## Y3GaO6 (#36), +1.6% uniaxial deformation along [100]
HSE results
calculated band gap: 5.36 eV
observed: unstrained Y3GaO6 (Cmc21): band gap = 5.49 eV (powder, UV-visible absorption)